First-principles data

According to PBEsol, CdMg3Se4 (space group P-43m) has a volume of 26.6 Å³ per atom. At the r2SCAN level, AlEuH5 (space group Immm) shows a volume of 9.9 Å³ per atom. According to r²SCAN+rVV10, CILaN2 (space group P21/m) has a volume of 23.3 Å³ per atom. At the r2SCAN level, CBTSe (space group Ama2) shows a volume of 26.7 Å³ per atom. In experiments on it, the volume is 26.37 Å³/atom (298 K, diffraction).